First-principles data

At the DFT-PBEsol level, Cd9Li in Pmmm shows a lowest optical phonon at the zone centre (negative if imaginary) of 26.61 cm⁻¹.
At the DFT-r2SCAN level, SnGeS4 in I-4 (+1.5% isotropic strain within the (100) plane) shows a lowest optical phonon at the zone centre (negative if imaginary) of 82.10 cm⁻¹.
At the DFT-r2SCAN level, TiMo2TaSi4 in Pmm2 (-3% uniaxial strain along [010]) shows a lowest optical phonon at the zone centre (negative if imaginary) of -37.74 cm⁻¹.
At the DFT-r2SCAN level, GeSiO4 in Cmmm (-1% isotropic strain within the (001) plane) shows a lowest optical phonon at the zone centre (negative if imaginary) of 192.7 cm⁻¹, a mean lattice thermal conductivity at 300 K of 61.05 W/(m K) and a mean lattice thermal conductivity at 300 K with a single isotope of each element of 64.50 W/(m K).
At the DFT-r2SCAN level, Ti4TaCu3 in P4/mmm shows a lowest optical phonon at the zone centre (negative if imaginary) of 58.84 cm⁻¹.
At the PET-OMat-S (machine-learned potential) level, Ti3Cr5 in Cmmm shows a lowest optical phonon at the zone centre (negative if imaginary) of 132.0 cm⁻¹.
At the PET-OMat-S (machine-learned potential) level, Ba6PtAg in Amm2 (on the lattice of Ca6PtAg) shows a lowest optical phonon at the zone centre (negative if imaginary) of 42.36 cm⁻¹.
According to DFT-HSE06, CoNiCuGa2 in P3m1 has a lowest optical phonon at the zone centre (negative if imaginary) of 117.3 cm⁻¹.
According to DFT-PBEsol, CdZr3N in Cmcm has a lowest optical phonon at the zone centre (negative if imaginary) of 86.52 cm⁻¹.
According to DFT-HSE06, K4Na2PAs in P-6m2 (constrained to the K4Na2PSb lattice) has a lowest optical phonon at the zone centre (negative if imaginary) of 59.62 cm⁻¹.
Experimentally, MgCuP (Pnma) has a thermal conductivity of 2.5 W/(m K) (polycrystal, 340 K, less the electrons' part, total conductivity less Wiedemann-Franz part). At the DFT-r2SCAN level, MgCuP in P63mc shows a lowest optical phonon at the zone centre (negative if imaginary) of 114.7 cm⁻¹, a mean lattice thermal conductivity at 300 K of 2.034 W/(m K), a lattice thermal conductivity across the c axis at 300 K of 1.933 W/(m K), a lattice thermal conductivity along the c axis at 300 K of 2.237 W/(m K) and a mean lattice thermal conductivity at 300 K with a single isotope of each element of 2.044 W/(m K).
At the PET-OMat-S (machine-learned potential) level, SrAgIrGe2 in I-4m2 shows a lowest optical phonon at the zone centre (negative if imaginary) of 65.64 cm⁻¹.